DFT results

1. Ga₄Ni₄Eu₃ (space group I4̄3m, #217): r2SCAN elastic constant C11 133 GPa, elastic constant C12 61.7 GPa, elastic constant C44 39.2 GPa
2. PtSeO₃ (space group P2₁/m, #11), hole carriers: r2SCAN with spin–orbit coupling Seebeck coefficient at 900 K and a carrier concentration of 1e+18 cm⁻³ 814 uV/K, Seebeck coefficient at 900 K and a carrier concentration of 1e+19 cm⁻³ 615 uV/K, Seebeck coefficient at 900 K and a carrier concentration of 1e+20 cm⁻³ 417 uV/K, Seebeck coefficient at 900 K and a carrier concentration of 1e+21 cm⁻³ 221 uV/K
3. SnAuTe₃ (space group P1̄, #2): r2SCAN+rVV10 NN Au–Te separation 2.69 Å, Te–Te nearest-neighbor distance 2.81 Å, NN Sn–Te separation 2.98 Å
4. Rh₂Y₂Si (space group C2/c, #15): r2SCAN elastic constant C46 11.9 GPa
5. Cu₂NaK₂Br₆ (space group C2/m, #12): r2SCAN+U+rVV10 N_3d(EF) of Cu in states/(eV·Cu atom) 0.67, N_4p(EF) of Br in states/(eV·Br atom) 0.24
6. demicheleite-(Cl) (BiSCl) (space group Pnma, #62): B3LYP (remark: it relaxed far from the starting structure) E_f -0.7 eV atom⁻¹; vs observed: formation enthalpy = -208 kJ/mol (at 298 K, from decomposition pressures)
7. ScBiO₄ (space group Cmmm, #65): r2SCAN energy above the ground-state hull 22 meV atom⁻¹, cohesive energy (E_coh) 5.08 eV atom⁻¹, ρ 6.83 g/cc, formation energy per atom including spin-orbit coupling -2.059 eV atom⁻¹
8. Ti₂ZrN₄ (space group Cmcm, #63), CB electrons: r2SCAN with spin–orbit coupling (remark: The undoped crystal's own electrons and holes change the coefficient by 10 μV/K or more up to 10²⁰ per cm³ at 300 K, up to 10²¹ at 600 K and up to 10²¹ at 900 K, and the second set's often at heavier doping and lower temperature too. Those values, of which some even have their sign reversed, hang on the overlap, and on giving electrons and holes the same relaxation time. r2SCAN can close a real gap. HSE06 gives these bands no gap) Seebeck coefficient at 900 K and a carrier concentration of 1e+18 cm⁻³ 4 uV/K, Seebeck coefficient at 900 K and a carrier concentration of 1e+19 cm⁻³ 4 uV/K, Seebeck coefficient at 900 K and a carrier concentration of 1e+20 cm⁻³ 0 uV/K, Seebeck coefficient at 900 K and a carrier concentration of 1e+21 cm⁻³ -38 uV/K
9. MnMg₄Se₂Te₃ (space group Imm2, #44): HSE06 (remark: not the ground state) frequency of the lowest Γ-point optical mode (negative values denote imaginary frequencies) 39.73 cm^-1
10. C₁₂H₁₈MoS₆ (space group P1̄, #2): r2SCAN+rVV10 average volume of molybdenum atoms by Bader partitioning 13.6 Å3, average volume of carbon atoms by Bader partitioning 10.3 Å3, average volume of hydrogen atoms by Bader partitioning 6.8 Å3, average volume of sulfur atoms by Bader partitioning 25.9 Å3
11. C49 HfSi₂: r2SCAN a-axis thermal pressure coefficient at 300 K 3.9 MPa/K, ∂Pb/∂T at constant strain at 300 K 3.0 MPa/K, temperature derivative of thermal pressure in the c direction at 300 K 3.6 MPa/K
12. FeYB₄ (space group Pbam, #55): r2SCAN N_4d(EF) of Y in states/(eV·Y atom) 0.15, N_3d(EF) of Fe in states/(eV·Fe atom) 0.60, N_2p(EF) of B in states/(eV·B atom) 0.098